1. tetragonal Ru<sub>2</sub>MnSi in P4/mmm: r2SCAN meta-GGA wavelength at the reflectance minimum 450 nm, R<sub>min</sub> at the reflectivity dip 48 %
2. MgZn3Te4 in I-42m: r²SCAN+rVV10 and r²SCAN Froehlich coupling parameter of the electron polaron 0.319, electron polaron stabilization energy 8.8 meV, electron polaron mass 0.15 m_0, Fröhlich coupling constant α for holes 0.654, stabilisation energy of the hole polaron 18 meV, polaron-renormalised hole mass 0.74 m_0
3. α-Zr<sub>2</sub>N<sub>2</sub>S: r2SCAN meta-GGA V/N 14.6 Å³/atom; vs experiment: volume = 14.43 Å³/atom (diffraction)
4. orthorhombic CsLiAg<sub>2</sub>Br<sub>4</sub> in I222: DFT (PBEsol) directional harmonic mean hole mass ⟨1/m<sub>h</sub>*⟩⁻¹ 0.726 m_0, Γ-point frequency of the computational cell's topmost phonon branch 297.3 cm^-1
5. K3AlTe3 in P21/c: HSE06 hybrid DFT calculated smallest valence-to-conduction band separation at the same k-point 3.12 eV, calculated E<sub>gap</sub> with SO coupling 2.90 eV, calculated SOC-corrected minimum direct gap 2.95 eV
6. trigonal BaMgZn<sub>2</sub>Ga<sub>2</sub> in P-3m1: r2SCAN meta-GGA bulk modulus B 52 GPa
7. tetragonal Al<sub>2</sub>SiSe in I-42d: r2SCAN meta-GGA highest linear electro-optical (Pockels) coefficient 2.21 pm/V, (n³r)_max 58.7 pm/V, maximum electro-optic figure of merit n³r/ε (ε along the field) 4.97 pm/V
8. defect chalcopyrite zinc gallium telluride in I-4, free carriers (electrons): r²SCAN + spin-orbit coupling peak relaxation-time-normalized power factor at 300 K 10 ×10¹⁰ W/(m K² s), peak relaxation-time-normalized power factor at 600 K 35 ×10¹⁰ W/(m K² s), peak relaxation-time-normalized power factor at 900 K 63 ×10¹⁰ W/(m K² s)
9. R-3c Zr3O(10-11) on I-42d CaGeN2(001): r²SCAN+rVV10 with HSE06 band edges (remark: this method failed a lab check: a barrier's change between two metals on one substrate) n-type Schottky barrier 1.13 eV, p-type Schottky barrier 2.88 eV
10. rhombohedral PbPtF<sub>6</sub>(01-12) surface in R-3m, outermost layer F, subsurface 2 F, from the bulk band edges: HSE06 hybrid DFT surface IP 9.42 eV
11. tetragonal ZnY<sub>2</sub>Sc in P4/mmm: r2SCAN meta-GGA DOS within ~0.2 eV of E<sub>F</sub> 1.333 states/eV per atom, Fermi-surface average of v<sub>F</sub> 2.174 10⁵ m/s, direction-averaged ω<sub>p</sub> 2.916 eV, Drude plasma frequency for light polarized in the basal plane 3.066 eV, bare c-axis plasma frequency ω<sub>p</sub>,c 2.590 eV, ρ<sub>0λ</sub> averaged over transport directions 16.60 10⁻¹⁶ Ω m²
12. tetragonal Cs<sub>3</sub>Sr<sub>2</sub>Br<sub>5</sub>Cl<sub>2</sub> in I4/mmm: HSE06 hybrid DFT calculated energy gap 5.54 eV